First-principles data

| Crystal | Space group | Case | Theory | Average volume per atom [Å3/atom] | experimental value |
|---|---|---|---|---|---|
| tetragonal RuLaSi | P4/nmm | - | r2SCAN+rVV10 | 21.2 | volume 20.92 Å³/atom (diffraction) |
| KMgPO4·H2O | Pmn21 | - | r2SCAN+rVV10 | 10.7 | volume 10.95 Å³/atom (224 K, diffraction) |
| CsMoAsO6 | P43 | - | r²SCAN | 13.7 | - |
| LaOsC | P4/mmm | no spin | r2SCAN+rVV10 | 18.9 | - |
| tetragonal W2TaMo | P4/mmm | - | r²SCAN | 16.3 | - |
| rhombohedral TbK3F6 | R3 | - | r²SCAN | 19.3 | - |
| rhombohedral ScYCF2 | R-3m | - | r2SCAN+rVV10 | 13.9 | - |
| tetragonal ZrSiTe | I4/mmm | - | r²SCAN | 25.8 | ZrSiTe (P4/nmm): volume 21.66 Å³/atom (295 K, diffraction) |
| rhombohedral VTi2B6 | R-3m | - | r²SCAN | 8.2 | - |
| rhombohedral NaBO2 | R-3c | - | r²SCAN | 17.4 | - |
| rhombohedral La2SF4 | R-3m | - | r²SCAN | 16.2 | - |
| monoclinic Nb4AsP3 | C2 | +2.25% biaxial strain in the (010) plane | GGA-PBE | 16.9 | - |